Computed values

* orthorhombic GaLuPt in Pnma: r2SCAN Ga quadrupolar coupling magnitude 36.6 MHz, highest-frequency Ga NQR line 18.4 MHz
* tetragonal Mg2Pt9Sc in P4/mmm: r2SCAN Mg quadrupolar coupling magnitude 0.271 MHz, highest-frequency Mg NQR line 0.081 MHz
* monoclinic Au2InNiO6 in C2/c: r2SCAN+U In quadrupolar coupling magnitude 265 MHz, highest-frequency In NQR line 43.7 MHz
* cubic In2NOSr6 in Fm-3m: r2SCAN+rVV10 In quadrupolar coupling magnitude 25.3 MHz, highest-frequency In NQR line 4.22 MHz, oxygen electric field gradient (V_zz) -0.161 ×10²¹ V/m², electric field gradient asymmetry η at the oxygen nucleus 0.00, O quadrupolar coupling magnitude 0.099 MHz, highest-frequency O NQR line 0.030 MHz
* orthorhombic CoF8GaLi2 in Cmmm: r2SCAN+U Co quadrupolar coupling magnitude 135 MHz, highest-frequency Co NQR line 28.8 MHz, gallium electric field gradient (V_zz) -7.37 ×10²¹ V/m², electric field gradient asymmetry η at the gallium nucleus 0.65, Ga quadrupolar coupling magnitude 30.5 MHz, highest-frequency Ga NQR line 16.3 MHz
* tetragonal BaCaMg2Rh in P4/mmm: r2SCAN Ca quadrupolar coupling magnitude 4.68 MHz, highest-frequency Ca NQR line 1.00 MHz, magnesium electric field gradient (V_zz) -2.99 ×10²¹ V/m², Mg quadrupolar coupling magnitude 14.4 MHz, highest-frequency Mg NQR line 4.29 MHz
* monoclinic CrFe4LiO8 in C2/m: r2SCAN+U Cr quadrupolar coupling magnitude 8.72 MHz, highest-frequency Cr NQR line 4.36 MHz
* monoclinic CoLa2NiO6 in P2_1/c: r2SCAN+U Ni quadrupolar coupling magnitude 0.667 MHz, highest-frequency Ni NQR line 0.384 MHz, cobalt electric field gradient (V_zz) 12.5 ×10²¹ V/m², electric field gradient asymmetry η at the cobalt nucleus 0.13, Co quadrupolar coupling magnitude 127 MHz, highest-frequency Co NQR line 27.1 MHz
* orthorhombic Br2INa3 in Immm: r2SCAN+rVV10 Br quadrupolar coupling magnitude 7.59 MHz, highest-frequency Br NQR line 3.97 MHz
* tetragonal Cu2O4Zn in I4_1/a: r2SCAN Zn quadrupolar coupling magnitude 15.5 MHz, highest-frequency Zn NQR line 4.64 MHz, oxygen electric field gradient (V_zz) -10.9 ×10²¹ V/m², electric field gradient asymmetry η at the oxygen nucleus 0.52, O quadrupolar coupling magnitude 6.76 MHz, highest-frequency O NQR line 1.94 MHz
* hexagonal Ga2Mn6Sn4Zr in P6/mmm: r2SCAN Mn quadrupolar coupling magnitude 25.4 MHz, highest-frequency Mn NQR line 7.61 MHz, gallium electric field gradient (V_zz) -11.5 ×10²¹ V/m², electric field gradient asymmetry η at the gallium nucleus 0.00, Ga quadrupolar coupling magnitude 47.7 MHz, highest-frequency Ga NQR line 23.8 MHz
* KV3O6(SeO3)2 in P63: r2SCAN V quadrupolar coupling magnitude 7.35 MHz, highest-frequency V NQR line 1.50 MHz
* LiMgPaS4 in Imma: r2SCAN Mg quadrupolar coupling magnitude 3.00 MHz, highest-frequency Mg NQR line 0.900 MHz, protactinium electric field gradient (V_zz) 23.3 ×10²¹ V/m², electric field gradient asymmetry η at the protactinium nucleus 0.67
* orthorhombic Cs2LiMnO4 in Cmc2_1: r2SCAN+U Mn quadrupolar coupling magnitude 6.41 MHz, highest-frequency Mn NQR line 1.91 MHz
* rhombohedral BiGeMg2 in R3m: r2SCAN+rVV10 Bi quadrupolar coupling magnitude 292 MHz, highest-frequency Bi NQR line 48.6 MHz
* monoclinic BaMoO4 in P2_1/m: r2SCAN Mo quadrupolar coupling magnitude 5.79 MHz, highest-frequency Mo NQR line 1.73 MHz [experimental value: BaMoO4 (I41/a): quadrupole coupling = 1.68 MHz (for Mo, for ⁹⁵Mo)]
* hexagonal Al3RuY10 in P6_3/mmc: r2SCAN Al quadrupolar coupling magnitude 5.07 MHz, highest-frequency Al NQR line 1.40 MHz
* CaNiRuGe2 in I-4m2: r2SCAN Ni quadrupolar coupling magnitude 3.30 MHz, highest-frequency Ni NQR line 1.65 MHz, ruthenium electric field gradient (V_zz) -2.49 ×10²¹ V/m², electric field gradient asymmetry η at the ruthenium nucleus 0.00, Ru quadrupolar coupling magnitude 27.7 MHz, highest-frequency Ru NQR line 8.30 MHz
* tetragonal ordered Mg0.5Zn0.5Zr2 in P4/mmm: r2SCAN Zn quadrupolar coupling magnitude 2.93 MHz, highest-frequency Zn NQR line 0.879 MHz
* hexagonal Au2BiSbSr2 in P-6m2: r2SCAN+rVV10 Bi quadrupolar coupling magnitude 518 MHz, highest-frequency Bi NQR line 86.3 MHz, antimony electric field gradient (V_zz) -26.8 ×10²¹ V/m², electric field gradient asymmetry η at the antimony nucleus 0.00, Sb quadrupolar coupling magnitude 351 MHz, highest-frequency Sb NQR line 105 MHz
* monoclinic Co2O7Ta2 in C2/m: r2SCAN+U Ta quadrupolar coupling magnitude 338 MHz, highest-frequency Ta NQR line 71.6 MHz
* Ca2CuRhN2 in Pmmm: r2SCAN Cu quadrupolar coupling magnitude 51.3 MHz, highest-frequency Cu NQR line 26.5 MHz, rhodium electric field gradient (V_zz) -17.4 ×10²¹ V/m², electric field gradient asymmetry η at the rhodium nucleus 0.01
* monoclinic AlBaO5Pa in C2/c: r2SCAN Al quadrupolar coupling magnitude 2.53 MHz, highest-frequency Al NQR line 0.685 MHz, protactinium electric field gradient (V_zz) -32.6 ×10²¹ V/m², electric field gradient asymmetry η at the protactinium nucleus 0.61
* CaBeB14 in Imma: r2SCAN Be quadrupolar coupling magnitude 0.863 MHz, highest-frequency Be NQR line 0.480 MHz
* triclinic GaInS2Te2Zn in P1: r2SCAN+rVV10 In quadrupolar coupling magnitude 29.9 MHz, highest-frequency In NQR line 4.96 MHz, gallium electric field gradient (V_zz) -1.32 ×10²¹ V/m², electric field gradient asymmetry η at the gallium nucleus 0.59, Ga quadrupolar coupling magnitude 5.48 MHz, highest-frequency Ga NQR line 2.89 MHz
* rhombohedral Ge2PdTe4 in R-3m: r2SCAN+rVV10 Ge quadrupolar coupling magnitude 11.7 MHz, highest-frequency Ge NQR line 1.96 MHz
* tetragonal Ga2Ru3V in P4/mmm: r2SCAN Ga quadrupolar coupling magnitude 3.46 MHz, highest-frequency Ga NQR line 1.73 MHz
* tetragonal BrClEu2H2 in P4mm: r2SCAN Br quadrupolar coupling magnitude 4.33 MHz, highest-frequency Br NQR line 2.16 MHz, chlorine electric field gradient (V_zz) -1.78 ×10²¹ V/m², electric field gradient asymmetry η at the chlorine nucleus 0.00, Cl quadrupolar coupling magnitude 3.51 MHz, highest-frequency Cl NQR line 1.75 MHz
* monoclinic Br4LiSc in P2/m: r2SCAN+rVV10 Sc quadrupolar coupling magnitude 15.3 MHz, highest-frequency Sc NQR line 3.28 MHz
* tetragonal AlSiZr4 in P4/mcc: r2SCAN Al quadrupolar coupling magnitude 4.27 MHz, highest-frequency Al NQR line 1.28 MHz, silicon electric field gradient (V_zz) 4.83 ×10²¹ V/m², electric field gradient asymmetry η at the silicon nucleus 0.00
* monoclinic BaO4SiSr in P2_1/m: r2SCAN Sr quadrupolar coupling magnitude 52.0 MHz, highest-frequency Sr NQR line 8.53 MHz, silicon electric field gradient (V_zz) 0.46 ×10²¹ V/m², electric field gradient asymmetry η at the silicon nucleus 0.85
* rhombohedral F12K2NiRh3 in R-3m: r2SCAN+U Ni quadrupolar coupling magnitude 2.75 MHz, highest-frequency Ni NQR line 1.37 MHz, rhodium electric field gradient (V_zz) 4.53 ×10²¹ V/m², electric field gradient asymmetry η at the rhodium nucleus 0.08